At the DFT (r2SCAN) level, Li2O2 (lithium peroxide) (space group Immm) shows a gap slope with pressure of -0.1 meV/GPa, a calculated gap slope with log volume of 0.01 eV, a calculated least direct gap slope with log volume of -0.88 eV and a hydrostatic bulk modulus of 75.5 GPa. When Li2O2 (P63/mmc) is measured, the bulk modulus is 94.77 GPa (powder, synchrotron XRD in a diamond anvil cell to 57 GPa).
At the r2SCAN+U level, Fe2O7Ti2 (space group C2/m) shows a gap slope with pressure of 7.8 meV/GPa, a calculated gap slope with log volume of -1.18 eV, a calculated least direct gap slope with log volume of -1.29 eV, a log moment slope with log volume of 0.06 and a hydrostatic bulk modulus of 151 GPa.
At the DFT (r2SCAN) level, CuDy3GeSe7 (space group P63) (remark: 4f levels left out) shows a gap slope with pressure of 21.6 meV/GPa, a calculated gap slope with log volume of -1.17 eV, a calculated least direct gap slope with log volume of -1.24 eV and a hydrostatic bulk modulus of 53.9 GPa.
According to DFT (r2SCAN), CaN4Si2Zn (space group I-4) has a gap slope with pressure of 42.3 meV/GPa, a calculated gap slope with log volume of -6.72 eV, a calculated least direct gap slope with log volume of -6.67 eV and a hydrostatic bulk modulus of 159 GPa.